Simulation summary

| compound | space group | system | experiment | method | remark | result |
|---|---|---|---|---|---|---|
| NaY2AgS4 | P2/m | - | - | r2SCAN | - | energy relative to competing phases 21 meV atom⁻¹ |
| BAlP₂ | P4̄m2, no. 115 | - | - | PBEsol | - | lowest zone-center optical phonon frequency (negative if imaginary) 101.3 cm-1; mean κ_lat (T = 300 K) 42.51 W/m-K; in-plane (⊥ c) lattice thermal conductivity at 300 K 51.33 W/m-K; c-axis phonon thermal conductivity κph at T = 300 K 24.87 W/m-K; isotopically pure lattice thermal conductivity κ_pure at 300 K, averaged over x, y and z 43.11 W/m-K |
| BiCuTe₃ | R3m, no. 160 | - | - | PBE | - | density ρ 7.01 g/cm^3; energy relative to competing phases 131 meV atom⁻¹; cohesive energy 2.67 eV/atom; DOS at the Fermi level 0.83 per eV per atom |
| Ba₂(O₂)F₂ | C2/m, no. 12 | - | - | r2SCAN | - | density ρ 5.29 g/cm^3; cohesive energy 5.04 eV/atom |
| Bi₂Sn₅Te₄Se₄ | P3̄m1, no. 164 | - | - | r2SCAN+rVV10 | - | magnetic moment per atom 0.00 μB/atom |
| Cs₂RbInCl₆ | P1, no. 1 | - | - | r2SCAN+rVV10 | - | magnetic moment per atom 0.00 μB/atom |
| LiNi₂CrO₄ | P2/m, no. 10 | - | - | r2SCAN+U | - | m*_DOS,e 2.05 m₀; minimum energy separation to the next conduction band for states near the CBM 0.32 eV; electron effective mass in the lightest direction 0.74 m₀; vertical energy gap from the conduction band edge to the next band up 0.36 eV; hole density-of-states effective mass 1.24 m₀; smallest energy separation to the next band among states near the valence band maximum 0.62 eV |
| SnP₂S₆ | C2, no. 5 | - | - | r2SCAN+rVV10 | - | mean atomic volume 22.8 Å3/atom |
| CaNiO3 | C2/c | no spin | - | r2SCAN+U | - | density ρ 4.45 g/cm^3 |
| La₂PdSe₄ | Pna2₁, no. 33 | - | - | r2SCAN+rVV10 | - | density ρ 6.61 g/cm^3; energy relative to competing phases 14 meV atom⁻¹; cohesive energy 5.16 eV/atom |
| KNa₃Ra₂ | P6₃/mmc, no. 194 | - | - | r2SCAN | - | mean atomic volume 55.8 Å3/atom |
| Zn(OH)Cl | Pmn2₁, no. 31 | - | - | r2SCAN | - | heat of formation -1.30 eV/atom |
| Li₃Ir | Fm3̄m, no. 225 | - | - | r2SCAN | - | mean atomic volume 13.0 Å3/atom |
| Ni₂AlO₄ | Fd3̄m, no. 227 | - | - | r2SCAN | the magnetic order is undecided | site magnetic moment (max.) 1.34 μ_B; saturation magnetic polarisation Js 0.53 T; Fermi-level spin polarization magnitude 100 %; E(lowest non-FM order) − E(FM) 1 meV per magnetic atom |
| ThGeSe | I4/mmm, no. 139 | +2.4% uniaxial strain along [100], other dimensions held | - | r2SCAN | - | average nearest-neighbor distance ⟨dNN⟩ 3.014 Å; d_min(Th–first shell) 3.067 Å; distance from Th to its farthest first-shell neighbor 3.166 Å |
| InAl2NAs2 | I-4m2 | +1% biaxial strain in the (001) plane | - | HSE06 | - | theoretical energy band gap 0.48 eV |
| NaSr₂SbO | Cmcm, no. 63 | - | - | r2SCAN | - | theoretical Eg^dir 1.91 eV |
| Ba₂TiSnO₆ | Fm3̄m, no. 225 | - | - | a fit to the RPA's screening (on r2SCAN's bands) | - | inverse screening length μ 1.45 Å⁻¹ |
| K₂Al₂Si₃O₁₀ | Fdd2, no. 43 | - | - | HSE06 | - | theoretical energy band gap 6.41 eV |
| LiThTe₂ | Fm3̄m, no. 225 | - | - | PBE | - | density ρ 7.48 g/cm^3; cohesive energy 4.07 eV/atom; DOS at the Fermi level 1.33 per eV per atom |
| NbI₃ | Cc, no. 9 | - | - | r2SCAN+rVV10 | - | spin polarisation of the current along its most favourable direction 0.0 %; maximum altermagnetic splitting ΔE_max 0.00 eV; average altermagnetic (AM) splitting of opposite-spin bands 0.000 eV; energy of the lowest non-altermagnetic order relative to the lowest altermagnetic order -3.8 meV per magnetic atom |
| CaAuGa | Pnma, no. 62 | - | - | r2SCAN | - | magnetic moment per atom 0.00 μB/atom |
| cubic BAs | - | +3% biaxial strain in the (001) plane | unstrained BAs (F-43m): volume = 13.63 Å³/atom (diffraction) | SCAN | - | mean atomic volume 14.3 Å3/atom |
| CuHgPS4 | Pna21 | - | - | r2SCAN+rVV10 | - | theoretical Eg^dir 1.41 eV |
| NaLi₃I₃Cl | Pm3̄m, no. 221 | - | - | HSE06 | - | mean atomic volume 27.0 Å3/atom |
| TaMoSe₄ | Cm, no. 8 | sheet, 2 layers | - | PBEsol | doubtful: it includes the strain energy of another functional's geometry | cleavage energy Ecl 0.14 J/m2 |
| AlB2-type TiB₂ | P6/mmm, no. 191 | -4.5% biaxial strain in the (0001) plane, other dimensions held | unstrained TiB2 (P6/mmm): resistivity = 9 μΩ cm (298 K), resistivity = 6.5 μΩ cm (single crystal, along c, 293 K) | r2SCAN | - | phonon-limited in-plane resistivity ρab at 300 K 3.955 μΩ cm; phonon-limited resistivity along the c axis at 300 K 4.740 μΩ cm; electron-phonon coupling constant λ 0.098; electron MFP at 300 K 54.74 nm |
| Li₅Cu₃S₄ | P4̄2m, no. 111 | - | - | r2SCANh | - | mean atomic volume 14.0 Å3/atom |
| NiSeO₄ | Cmcm, no. 63 | - | - | r2SCAN | - | maximum altermagnetic splitting ΔE_max 0.11 eV; average altermagnetic (AM) splitting of opposite-spin bands 0.015 eV; energy of the lowest non-altermagnetic order relative to the lowest altermagnetic order 3.4 meV per magnetic atom |
| KSe₃Br | R3m, no. 160 | - | - | PBEsol | - | lowest zone-center optical phonon frequency (negative if imaginary) -39.17 cm-1 |
| TlScTe₂ | R3̄m, no. 166 | - | - | r2SCAN with spin-orbit coupling | - | energy gap at the r²SCAN level with spin–orbit interaction 0.05 eV; topological Eg (r2SCAN) 0.00 eV |
| TiSn₃S₄Se₄ | C2/m, no. 12 | - | - | PBEsol | - | heat of formation -0.55 eV/atom |